| Formula | Space group | Case | experimental value | Theory | Remark | Result |
|---|---|---|---|---|---|---|
| Hf2SnGeO8 | I-42m | - | - | r2SCAN | - | G 66.4 GPa; modulus of elasticity in tension 181 GPa |
| LiLaS2 (lithium lanthanum sulfide) | R-3m | - | - | PBEsol | - | ΔHf -1.85 eV per atom |
| SrLaAgTe2Se | Cmcm | - | - | r2SCAN with spin–orbit coupling | - | spin splitting ΔEVB 0.00 meV; valence-band spin-splitting strength αv 0.00 eV Å; spin splitting of the conduction band 0.00 meV; linear spin-splitting coefficient of the conduction band 0.00 eV Å |
| La4O4S3 | Amm2 | for T = 600 K | - | r2SCAN | - | cutoff frequency for 50% of the phonon heat transport in 100 nm grains 67 cm^-1; cutoff frequency for 90% of the phonon heat transport in 100 nm grains 324 cm^-1 |
| Zr-Ag-Ga compound ZrAgGa | P-6m2 | - | - | PBEsol | - | lowest optical phonon frequency at Γ (imaginary shown as negative) 89.51 cm^-1 |
| WZ InAs | - | - | InAs (zinc blende, F-43m): cohesive energy = 549 kJ/mol, or 2.85 eV per atom; InAs (zincblende, F-43m): density = 5.667 g/cm³ | r2SCAN+rVV10 | - | convex hull distance ΔE_hull 7 meV/atom; cohesive energy Ec 3.21 eV per atom; crystallographic density Dx 5.60 g/cm³ |
| Rb2VCl4F | P4/mmm | - | - | r2SCAN+U+rVV10 | - | basal-plane hole effective mass 35 m_e; c-axis hole effective mass 8.8 m_e |
| zircon-type HfSiO4 | - | B–Ti defect pair (B_Si–Ti_Hf) | - | PBE0 | the host may rearrange around B_Si–Ti_Hf(+2) | pair binding energy for (B_Si–Ti_Hf) (q = +2) formed from B_Si (q = +1) + Ti_Hf (q = +1) (energy cost of separating the pair) 0.38 eV |
| Pd2Si | P-62m | interstitial S | - | r2SCAN | - | relaxation volume of one S interstitial 20.0 Å³; change in total magnetic moment of the cell on adding one S atom 0.00 μ_B |
| FePO4 | P21/c | - | FePO4 (P3121): volume = 13.94 Å³/atom (diffraction) | r2SCAN+U | - | average volume per atom 18.2 Å³ per atom |
| VP2O7 | Fdd2 | - | - | r2SCAN+U | - | effective electron mass in the c direction 2.6 m_e |
| trigonal GeO2(10-10) with an orthorhombic InGaN2(010) [wurtzite (10-10)] overlayer | - | - | - | r2SCAN+rVV10 with HSE06 band edges | - | valence band offset of InGaN2 with respect to GeO2 2.28 eV; conduction band offset of InGaN2 with respect to GeO2 -1.55 eV |
| BiGaTeO6 | P312 | vacant Ga site, in the growth regime where the defect forms most readily | - | r2SCAN with HSE06 band edges | further charges may be stable | formation energy at the VBM for charge state +1 5.07 eV; formation energy at the VBM for charge state 0 5.29 eV; formation energy at the VBM for charge state -1 5.95 eV; formation energy at the VBM for charge state -2 6.46 eV; formation energy at the VBM for charge state -3 7.06 eV |
| Tb-Be compound TbBe13 | Fm-3c | - | - | r2SCAN | - | electron occupation of the 5d subshell per terbium atom 2.0; normalized first moment of the occupied Tb 5d projected density of states about EF -2.53 eV |
| CeMo2Si2C | P4/mmm | - | - | r2SCAN | - | Ce 5d PDOS at EF (states/eV/Ce atom) 0.26; Ce 4f PDOS at EF (states/eV/Ce atom) 1.01; Mo 4d PDOS at EF (states/eV/Mo atom) 0.57; Si 3p PDOS at EF (states/eV/Si atom) 0.12; C 2p PDOS at EF (states/eV/C atom) 0.11 |
| Sc-Rh-Ga compound Sc2RhGa | Fm-3m | - | - | r2SCAN | - | small-sphere absorption in water over the 400–700 nm range 16 μm²/μm³; small-sphere absorption in water over the 700–1350 nm range 10 μm²/μm³ |
| MgNiGeO4 | Imma | - | - | r2SCAN+U | - | mh* (∥ a) 0.92 m_e; hole mass along the b-axis 21 m_e |
| Sc-Ga compound ScGa4 | Imma | - | - | r2SCAN | - | ε″ (interband, 3 eV) 19; ε″ (interband, 5 eV) 7.1 |
| CrFeSb4 (chromium iron antimonide) | P2/m | (011)-oriented surface | - | RPBE | - | DFT (RPBE) adsorption energy for N* 0.56 eV |
| BaNiMo2O8 (barium nickel molybdenum oxide) | R-3 | for T = 300 K | - | r2SCAN+U | - | cutoff frequency for 50% of the phonon heat transport in 100 nm grains 56 cm^-1; cutoff frequency for 90% of the phonon heat transport in 100 nm grains 296 cm^-1 |
| Mg-Pd-Cu-Al compound MgPdCuAl | F-43m | - | - | r2SCAN | - | bulk modulus 121 GPa |
| Cr-Sn compound CrSn3 | I4/mmm | - | - | PET-OMat-S (machine-learned potential) | - | ΔHf 0.28 eV per atom |
| LiAg3O2 | Ibam | - | - | r2SCAN | - | frequency ω of the strongest infrared-active mode 430 cm^-1; integrated molar absorption coefficient of the strongest IR band 724 km/mol; total IR intensity 2164 km/mol; highest polar LO phonon frequency 533 cm^-1 |
| quadruple perovskite CaCu3Mn4O12 | Im-3 | - | - | PBEsol+U | without LO-TO splitting | maximum zone-center phonon frequency (no LO-TO splitting) 656 cm^-1 |